Calculated properties

Calculations on tetragonal Sc4Cu2O [I4/mmm, no. 139] with DFT (r2SCAN) (remark: the magnetic order is undecided) yield a net magnetization of 0.11 μB per atom.
Calculations on CoTcO3 [R3c] with DFT (r2SCAN) yield a net magnetization of 0.00 μB per atom.
Calculations on ThRh3 [Pm-3m] with BEEF-vdW yield a net magnetization of 0.00 μB per atom.
Calculations on Cu2ZnIn2S5 [Cm] with r2SCAN+rVV10 yield a net magnetization of 0.00 μB per atom.
Calculations on Sr2RuAlO6 [Fm-3m] with WC (remark: not the ground state) yield a net magnetization of 0.26 μB per atom.
When CoPt (P4/mmm) is measured, the net moment is 1.2 μB/atom. With DFT (r2SCAN), we obtain for L10 CoPt [P4/mmm] a net magnetization of 1.20 μB per atom.
With DFT (r2SCAN), we obtain for hexagonal Ti2GaN [P63/mmc, no. 194] a net magnetization of 0.00 μB per atom.
With DFT (r2SCAN), we obtain for YFe4B [P6/mmm] a net magnetization of 1.40 μB per atom.
With r2SCAN+U, we obtain for orthorhombic Na2PuF6 [Immm, no. 71] a net magnetization of 0.00 μB per atom.
Calculations on tetragonal TiVO4 [I41md, no. 109] with r2SCAN+U yield a net magnetization of 0.17 μB per atom.
With r2SCAN+U, we obtain for orthorhombic Mg14NiVO16 [Pmmm, no. 47] a net magnetization of 0.00 μB per atom.
Calculations on CsPr3Ru4Ir4Si8 [P4/mmm] with DFT (r2SCAN) (remark: 4f moments left out) yield a net magnetization of 0.00 μB per atom.
With rev-vdW-DF2, we obtain for trigonal Ti2Ta4CN5 [P3m1, no. 156] a net magnetization of 0.10 μB per atom.
Calculations on Cu2MgSiSe2S2 [C2] with hybrid DFT (HSE06) yield a net magnetization of 0.00 μB per atom.
With DFT (r2SCAN), we obtain for ScNb2B6 [P6/mmm] a net magnetization of 0.00 μB per atom.
With DFT (PBEsol), we obtain for cubic ZrCuF6 a net magnetization of 0.12 μB per atom.
Calculations on CoAu2Te5 [C2/c] with r2SCAN+rVV10 yield a net magnetization of 0.00 μB per atom.
When FeSi (phase not stated) is measured, the saturation moment per atom is 0.1 μB (5 K, disordered alloy, per Fe atom, magnetisation measurements). Calculations on ε-iron monosilicide with optB88-vdW yield a net magnetization of 0.00 μB per atom.
With r2SCAN+rVV10, we obtain for orthorhombic Ca2SnGe5Se8 [Cmmm, no. 65] a net magnetization of 0.00 μB per atom.
As measured, HfCo2Al (Heusler) has a saturation moment per atom of 0.205 μB. Calculations on tetragonal HfCo2Al [P4/mmm, no. 123] with DFT (r2SCAN) yield a net magnetization of 0.27 μB per atom.
Calculations on hexagonal PuF3 (plutonium trifluoride) [P63/mmc, no. 194] with r2SCAN+U yield a net magnetization of 1.25 μB per atom.
With DFT (r2SCAN), we obtain for tetragonal Ti4CoCu8Al3 [P4/mmm, no. 123] (ε_biax = +1.6% in the (001) plane, all other strains zero) a net magnetization of 0.33 μB per atom.
With DFT (r2SCAN), we obtain for BaRhOF4 [Pbcm] a net magnetization of 0.14 μB per atom.
With r2SCAN+rVV10, we obtain for tetragonal GeSe4 [P-4, no. 81] a net magnetization of 0.00 μB per atom.